Calculated properties

We ran r²SCAN on BNU in Cmcm, #63 and found that its bulk modulus is 191 GPa.
When CuLaZn$_2$ in F-43m, #216 is calculated with r²SCAN, the mean Bader charge (La) is 1.25 e, the mean Bader charge (Cu) is -0.59 e and the mean Bader charge (Zn) is -0.33 e.
We ran r²SCAN+rVV10 on La2PdSb2 in P63mc (remark: metallic, and in good metals electrons carry most of the heat) and found that its bulk over shear modulus is 2.18, its longitudinal sound speed is 4.05 km/s, its transverse sound speed is 2.16 km/s, its mean sound speed is 2.41 km/s, its Debye temperature is 234 K and its minimum lattice thermal conductivity is 0.49 W/(m K).
We ran r²SCAN on MgTi4Ni5 in P4/mmm and found that its shear modulus is 42.2 GPa, its Young's modulus is 115 GPa, its Poisson ratio is 0.36, its density is 6.22 g/cm³, its hydrostatic bulk modulus is 139 GPa and its universal anisotropy index is 0.50.
When Fe$_2$Zn$_5$ in P4/mbm, #127 is calculated with r²SCAN, the electrons per atom (filled shells, Fe 3d) is 7.0, the band centre from the Fermi level (filled shells, Fe 3d) is -2.40 eV, the electrons per atom (filled shells, Zn 3d) is 10 and the band centre from the Fermi level (filled shells, Zn 3d) is -7.49 eV.
When BaCa2P2 in P-3m1 (+3% uniaxial strain along [11-20], other dimensions held) is calculated with rev-vdW-DF2, the energy relative to the unstrained cell is 6.123 meV/atom and the uniaxial stress, positive in tension is 2.073 GPa.
We ran r²SCAN+rVV10 with HSE06 band edges on P63/mmc Mg(10-10) on Fm-3m NaH(100) (remark: this method failed a lab check: a barrier's change between two metals on one substrate) and found that its electron barrier is 1.78 eV and its hole barrier is 3.12 eV.
When BaN$_5$NpTh$_2$ in Immm, #71 is calculated with r²SCAN, the sizes of spin moments (with spin-orbit coupling, Np) is 1.51 μB.
When BrCl$_3$Zn$_2$ in Pmm2, #25 is calculated with r²SCAN+rVV10, the electron mass (along b) is 0.34 m_e, the electron mass (along a) is 0.37 m_e and the electron mass (along c) is 0.40 m_e.
We ran r²SCAN on D019 Co$_3$Mo (at 600 K) and found that its median free path (heat carriers) is 11 nm, its median speed (heat carriers) is 2.3 km/s and its median lifetime (heat carriers) is 5.6 ps.
When a (10-10)-oriented AuInYb surface in P-62m, #189 (half a plane of AuInYb termination above In) is calculated with r²SCAN, the work function is 3.71 eV.
Experimentally, FeGaMn2 (tetragonal Heusler (D0_22-type), I4/mmm) has a saturation moment per atom of 0.1775 μB (5 K, magnetometry). We ran HSE12 on FeGaMn$_2$ in F-43m, #216 and found that its net moment is 2.89 μB/atom.
When GaAs(110) [F-43m] covered by NaTlO$_2$(10-14) [R-3m] is calculated with r²SCAN+rVV10 with HSE06 band edges, the valence offset (film less substrate) is -2.18 eV and the conduction offset (film less substrate) is -1.66 eV.
When O$_5$Pu$_2$ in C2/c, #15 is calculated with r²SCAN+U, the energy above hull is 89 meV/atom and the density is 8.38 g/cm³.
We ran r²SCAN+rVV10 on SbSeU in P4/nmm, #129 and found that its electrons per atom (filled shells, U 6d) is 2.3, its electrons per atom (filled shells, U 5f) is 3.1, its band centre from the Fermi level (filled shells, U 5f) is -0.49 eV, its electrons per atom (filled shells, Sb 5s) is 1.6, its band centre from the Fermi level (filled shells, Sb 5s) is -9.52 eV and its electrons per atom (filled shells, Sb 5p) is 3.2.
We ran r²SCAN on monoclinic Ge$_2$LaPt$_2$ in P2$_1$/c, #14 and found that its energy of formation is -1.04 eV/atom.